- HfZrTi2Ni4Ge4 in Pm: PET-OMat-S (machine-learned potential) atomic volume 16.0 Å^3/atom
- Y4InN3 in No. 194: r2SCAN atomic volume 17.9 Å^3/atom
- NaLaCd2Te2S2 in No. 166: r2SCAN+rVV10 atomic volume 30.2 Å^3/atom
- Mg2Pt3O8 in No. 166: r2SCAN atomic volume 11.7 Å^3/atom
- TiSiC2 in No. 160, biaxially strained by -1% in the (0001) plane: SevenNet-l3i5 (machine-learned potential) atomic volume 11.6 Å^3/atom
- SrCaMgS3 in No. 15: WC atomic volume 22.3 Å^3/atom
- HfVIrAl in No. 216: r2SCAN atomic volume 15.8 Å^3/atom
- MgZr2C in No. 166: r2SCAN atomic volume 18.9 Å^3/atom
- Zn3As2 in No. 186, without spin polarization: r2SCAN+rVV10 atomic volume 20.0 Å^3/atom [measured: Zn3As2 (Pn-3m): volume = 19.61 Å³/atom (diffraction)]
- MoN2 in No. 194: r2SCAN atomic volume 9.5 Å^3/atom
- PrRh3B in No. 221: r2SCAN atomic volume 15.3 Å^3/atom [measured: volume = 14.92 Å³/atom (diffraction)]
- ordered Zr0.25Ti0.75N in No. 139: r2SCAN atomic volume 10.2 Å^3/atom